Computed values

Within Boltzmann equation in r2SCAN, hexagonal chromium dinitride (CrN2) (space group P6_3/mmc, hexagonal) is found to have a proportion of κ_L due to wave-like phonon tunnelling at 300 K (Boltzmann equation, r2SCAN) of 0.05 %, a r2SCAN anisotropy ratio (max/min) of the lattice thermal conductivity κ_L at 300 K of 1.23, a lowest directional κ_L at 300 K (r2SCAN) of 165.84 W m⁻¹ K⁻¹, a mode-averaged phonon linewidth normalized by frequency at 300 K with the r2SCAN meta-GGA of 0.2 % and an average lattice thermal conductivity at 300 K from the Boltzmann transport equation with r2SCAN of 178.56 W m⁻¹ K⁻¹.
Experimentally, Pb0.8Sn0.2Te (alloy, Fm-3m) has a thermal conductivity of 0.92 W/(m K) (295 K, less the electrons' part). rhombohedral Pb4SnTe5 (space group R-3m, rhombohedral) was studied in Boltzmann equation in r2SCAN+rVV10, where its proportion of κ_L due to wave-like phonon tunnelling at 300 K (Boltzmann equation, r2SCAN) equals 31.00 %, its anisotropy factor κ_lat(max)/κ_lat(min) at T = 300 K from the BTE with the r2SCAN meta-GGA equals 1.01, its smallest principal value of the lattice thermal conductivity tensor at 300 K from the Boltzmann transport equation with r²SCAN equals 1.13 W m⁻¹ K⁻¹, its mean relative phonon linewidth at 300 K (BTE, r2SCAN) equals 5.80 % and its mean phonon thermal conductivity κ_ph at 300 K calculated using r2SCAN with van der Waals corrections equals 1.13 W m⁻¹ K⁻¹.
Within Boltzmann equation in r2SCAN+rVV10, CdGa4As4S (space group R3m) is found to have a proportion of κ_L due to wave-like phonon tunnelling at 300 K (Boltzmann equation, r2SCAN) of 1.00 %, an anisotropy factor κ_lat(max)/κ_lat(min) at T = 300 K from the BTE with the r2SCAN meta-GGA of 2.10, a smallest principal value of the lattice thermal conductivity tensor at 300 K from the Boltzmann transport equation with r²SCAN of 9.01 W m⁻¹ K⁻¹, a mean relative phonon linewidth at 300 K (BTE, r2SCAN) of 0.70 % and an average lattice thermal conductivity at 300 K from the Boltzmann transport equation with r2SCAN of 15.62 W m⁻¹ K⁻¹.
Within Boltzmann equation in r2SCAN+rVV10, MgZn3O4 (space group Cm) is found to have a proportion of κ_L due to wave-like phonon tunnelling at 300 K (Boltzmann equation, r2SCAN) of 1.00 %, an anisotropy factor κ_lat(max)/κ_lat(min) at T = 300 K from the BTE with the r2SCAN meta-GGA of 1.23, a smallest principal value of the lattice thermal conductivity tensor at 300 K from the Boltzmann transport equation with r²SCAN of 25.61 W m⁻¹ K⁻¹, a mean relative phonon linewidth at 300 K (BTE, r2SCAN) of 0.90 % and a mean phonon thermal conductivity κ_ph at 300 K calculated using r2SCAN with van der Waals corrections of 27.9 W m⁻¹ K⁻¹.
Within Boltzmann equation in r2SCAN, Al2Ge2O7 (space group C2/c) is found to have a proportion of κ_L due to wave-like phonon tunnelling at 300 K (Boltzmann equation, r2SCAN) of 4.60 %, an anisotropy factor κ_lat(max)/κ_lat(min) at T = 300 K from the BTE with the r2SCAN meta-GGA of 1.07, a smallest principal value of the lattice thermal conductivity tensor at 300 K from the Boltzmann transport equation with r²SCAN of 11.63 W m⁻¹ K⁻¹, a mode-averaged phonon linewidth normalized by frequency at 300 K with the r2SCAN meta-GGA of 1.3 % and a lattice thermal conductivity (κ_xx + κ_yy + κ_zz)/3 at 300 K in r2SCAN of 12.09 W m⁻¹ K⁻¹.
Within Boltzmann equation in r2SCAN+rVV10, Sr4BiAsO (space group I4mm) is found to have a proportion of κ_L due to wave-like phonon tunnelling at 300 K (Boltzmann equation, r2SCAN) of 6.27 %, an anisotropy factor κ_lat(max)/κ_lat(min) at T = 300 K from the BTE with the r2SCAN meta-GGA of 1.36, a smallest principal value of the lattice thermal conductivity tensor at 300 K from the Boltzmann transport equation with r²SCAN of 1.53 W m⁻¹ K⁻¹, a mean relative phonon linewidth at 300 K (BTE, r2SCAN) of 2.90 % and an average lattice thermal conductivity at 300 K from the Boltzmann transport equation with r2SCAN of 1.90 W m⁻¹ K⁻¹.
In2SeS2 (space group I41md) was studied in Boltzmann equation in r2SCAN+rVV10, where its proportion of κ_L due to wave-like phonon tunnelling at 300 K (Boltzmann equation, r2SCAN) equals 7.98 %, its anisotropy factor κ_lat(max)/κ_lat(min) at T = 300 K from the BTE with the r2SCAN meta-GGA equals 1.14, its smallest principal value of the lattice thermal conductivity tensor at 300 K from the Boltzmann transport equation with r²SCAN equals 1.28 W m⁻¹ K⁻¹, its mean relative phonon linewidth at 300 K (BTE, r2SCAN) equals 2.74 % and its average lattice thermal conductivity at 300 K from the Boltzmann transport equation with r2SCAN equals 1.39 W m⁻¹ K⁻¹.
Within Boltzmann equation in r2SCAN, wolframite-type scandium tantalate is found to have a proportion of κ_L due to wave-like phonon tunnelling at 300 K (Boltzmann equation, r2SCAN) of 4.09 %, an anisotropy factor κ_lat(max)/κ_lat(min) at T = 300 K from the BTE with the r2SCAN meta-GGA of 1.77, a smallest principal value of the lattice thermal conductivity tensor at 300 K from the Boltzmann transport equation with r²SCAN of 6.74 W m⁻¹ K⁻¹, a mean relative phonon linewidth at 300 K (BTE, r2SCAN) of 1.58 % and a lattice thermal conductivity (κ_xx + κ_yy + κ_zz)/3 at 300 K in r2SCAN of 9.4 W m⁻¹ K⁻¹.
In experiments on InAs (F-43m), the thermal conductivity is 0.27 W/(cm K) (cubic, 300 K). zinc-blende indium arsenide was studied in Boltzmann equation in r2SCAN+rVV10, where its proportion of κ_L due to wave-like phonon tunnelling at 300 K (Boltzmann equation, r2SCAN) equals 1.00 %, its anisotropy factor κ_lat(max)/κ_lat(min) at T = 300 K from the BTE with the r2SCAN meta-GGA equals 1.00, its smallest principal value of the lattice thermal conductivity tensor at 300 K from the Boltzmann transport equation with r²SCAN equals 26.85 W m⁻¹ K⁻¹, its mean relative phonon linewidth at 300 K (BTE, r2SCAN) equals 1.00 % and its mean phonon thermal conductivity κ_ph at 300 K calculated using r2SCAN with van der Waals corrections equals 26.9 W m⁻¹ K⁻¹.
Al5Sb3Te3 (space group Pmm2) was studied in Boltzmann equation in r2SCAN+rVV10, where its proportion of κ_L due to wave-like phonon tunnelling at 300 K (Boltzmann equation, r2SCAN) equals 0.77 %, its ratio of the largest to the smallest principal lattice thermal conductivity at 300 K in r2SCAN with van der Waals interactions equals 2.39, its lowest directional κ_L at 300 K (r2SCAN+vdW) equals 5.26 W m⁻¹ K⁻¹, its average frequency-normalised phonon broadening at 300 K from r2SCAN including dispersion interactions equals 0.5 % and its average lattice thermal conductivity at 300 K from the Boltzmann transport equation with r2SCAN equals 8.17 W m⁻¹ K⁻¹.
wurtz-stannite copper zinc silicon sulfide was studied in Boltzmann equation in r2SCAN, where its proportion of κ_L due to wave-like phonon tunnelling at 300 K (Boltzmann equation, r2SCAN) equals 2.00 %, its anisotropy factor κ_lat(max)/κ_lat(min) at T = 300 K from the BTE with the r2SCAN meta-GGA equals 1.30, its smallest principal value of the lattice thermal conductivity tensor at 300 K from the Boltzmann transport equation with r²SCAN equals 6.57 W m⁻¹ K⁻¹, its mean relative phonon linewidth at 300 K (BTE, r2SCAN) equals 2.30 % and its lattice thermal conductivity (κ_xx + κ_yy + κ_zz)/3 at 300 K in r2SCAN equals 7.66 W m⁻¹ K⁻¹.
monoclinic SrSc2Se4 (space group P2/m, monoclinic) was studied in Boltzmann equation in r2SCAN+rVV10, where its proportion of κ_L due to wave-like phonon tunnelling at 300 K (Boltzmann equation, r2SCAN) equals 3.07 %, its anisotropy factor κ_lat(max)/κ_lat(min) at T = 300 K from the BTE with the r2SCAN meta-GGA equals 2.04, its smallest principal value of the lattice thermal conductivity tensor at 300 K from the Boltzmann transport equation with r²SCAN equals 2.76 W m⁻¹ K⁻¹, its average frequency-normalised phonon broadening at 300 K from r2SCAN including dispersion interactions equals 1.5 % and its mean phonon thermal conductivity κ_ph at 300 K calculated using r2SCAN with van der Waals corrections equals 4.3 W m⁻¹ K⁻¹.